First-principles data

L12 Ni3Ge in Pm-3m, pH: 7 | a Pourbaix diagram (r2SCAN, with tabulated energies of ions and oxides) | ΔG_pbx (pH 7, 1.23 V) 2.97 eV atom⁻¹ | atomic fraction lost to dissolution or gas evolution at pH 7 and 1.23 V (excluding O and H) 100 % | volume ratio of oxygen-containing solid products to the parent phase at pH 7 and 1.23 V 0.0